An isolated sheet of Nb2Se3 (P3m1) (1L) was studied in rVV10, where its cleaving energy equals 0.50 J/m^2.

Within r2SCAN, Sc2Co7 (C2/m) is found to have a saturation magnetization of 1.04 T and a spin polarization P at the Fermi energy of -55 %.

Within r2SCAN, TiP2 (I4/mcm) is found to have a smallest phosphorus–phosphorus separation d_min of 2.16 Å and a minimum Ti–P interatomic distance of 2.60 Å.

Ti4CuZn3 (P4/mmm) was studied in r2SCAN, where its reflectance at 450 nm equals 52 %, its reflectance at 550 nm equals 48 %, its reflectance at 633 nm equals 50 % and its reflectance at 650 nm equals 50 %.

Within HSE06, BaHfN2 (P4/nmm) is found to have a calculated bandgap energy of 2.28 eV. In experiments on it, the band gap is 2.17 eV (polycrystal, optical absorption edge).

CaMg(TeO3)2 (C2/c) was studied in r2SCAN, where its Fröhlich coupling constant α for electrons equals 5.30, its binding energy of the electron polaron equals 263 meV, its Frohlich coupling strength for holes equals 4.91, its E_bind of the hole polaron equals 245 meV and its average LO phonon energy equals 46 meV.

Within PET-OMat-S (machine-learned potential), LiYPdGe (F-43m) is found to have a lowest zone-center optical phonon frequency (negative if imaginary) of 126.8 1/cm, an average κL at room temperature of 2.039 W/(m·K) and a κl,avg (300 K, no isotope scattering) of 2.084 W/(m·K).

Ba3Pt7B2 (R-3m) was studied in r2SCAN, where its ΔEf equals -0.76 eV per atom.

Within r2SCAN, MgSO4 (Cmcm) is found to have an energy above the convex hull of 0.0 meV atom⁻¹, a cohesive energy of the solid of 4.79 eV per atom and a mass per unit volume of 3.02 g/cm³. In the lab, it shows a density of 2.96 g/cm³ (orthorhombic). In the lab, MgSO4 (phase not stated) shows a cohesive energy of 4.668 eV per atom (from formation enthalpy).

Within r2SCAN, HfZrP (Pnma) is found to have a calculated Eg (with SOC) of 0.00 eV.

YScFe10 (Pmmm) was studied in r2SCAN, where its free-carrier plasma frequency equals 3.98 eV, its √⟨v_F²⟩ equals 3.46 ×10⁵ m/s, its electrical resistivity times electron MFP equals 14.6 ×10⁻¹⁶ Ω m², its ωp,min equals 3.87 eV, its maximum plasma frequency equals 4.13 eV and its ρ0λ along the best axis equals 13.2 ×10⁻¹⁶ Ω m².

MgZr3Ir2NiIn2 (Amm2) was studied in rVV10 (remark: doubtful: it includes the strain energy of another functional's geometry), where its ΔEf equals -0.54 eV per atom.

Within r2SCAN+rVV10, NaLiPaBr6 (P-31c) is found to have an average QTAIM charge of Na of 0.88 e, an average QTAIM charge of Li of 0.91 e, an average QTAIM charge of Pa of 2.34 e and an average QTAIM charge of Br of -0.69 e.

BiFeSbO6 (P312) was studied in r2SCAN+U, where its saturation magnetization equals 0.44 T and its spin polarization P at the Fermi energy equals -33 %.

BaPdO3 (R-3m) was studied in r2SCAN, where its energy separation between the two highest valence bands equals 0.00 eV.

the sodium tantalate/potassium tantalate interface on a (001) SrTiO3 substrate was studied in a dielectric-dependent hybrid + SOC (remark: this method failed a lab check: barrier for electrons), where its CBM of the second layer relative to the first layer equals -0.478 eV.

La3Pd2Pt (Cmmm) was studied in r2SCAN, where its unscreened free-carrier plasma energy ħω_p equals 4.81 eV, its minimum unscreened plasma energy over polarizations equals 4.69 eV, its lowest bulk plasmon energy equals 10.86 eV, its percentage of solar radiation absorbed by an opaque slab equals 46 %, its luminous transmittance of a 10 nm thick film equals 24 % and its hyperbolic window width equals 0.00 eV.

CdAlSbTe (R3m) was studied in HSE06, with r2SCAN's spin-orbit correction, where its calculated bandgap of the PV cell absorber equals 1.46 eV.

Within r2SCAN, HfAgSn2 (I4/mmm) is found to have a mass per unit volume of 10.13 g/cm³, a formation energy with respect to competing phases of 111 meV atom⁻¹, a cohesive energy of the solid of 4.03 eV per atom and a Fermi-level density of states of 0.42 per eV per atom.

MnAuZn6 (P4/mmm) (AFM, alternating (100) planes) was studied in PBEsol, where its V/N equals 13.9 A^3/atom.

ScSbCr2O6 (R3) was studied in PET-OMat-S (machine-learned potential) (remark: not the ground state), where its lowest zone-center optical phonon frequency (negative if imaginary) equals 123.9 1/cm.

Within r2SCAN, Sr2FeN2 (C2/m) is found to have a G-modulus of 31.5 GPa, an elastic modulus of 80.3 GPa, a Poisson's ratio σ of 0.28, a mass per unit volume of 4.70 g/cm³, a bulk modulus B of 54.9 GPa and a universal elastic anisotropy (AU) of 1.4.

Within r2SCAN+rVV10, Y5InTe4 (I4/m) is found to have an unscreened free-carrier plasma energy ħω_p of 3.50 eV, a minimum unscreened plasma energy over polarizations of 3.33 eV, a lowest bulk plasmon energy of 15.50 eV, a percentage of solar radiation absorbed by an opaque slab of 58 %, a luminous transmittance of a 10 nm thick film of 45 % and a hyperbolic window width of 0.00 eV.

Within r2SCAN+rVV10, P63/mmc Ru(10-10) on Fm-3m LaP(100) is found to have a shortest film–substrate distance of 2.28 Å and an interface dipole potential step ΔV of 1.35 eV.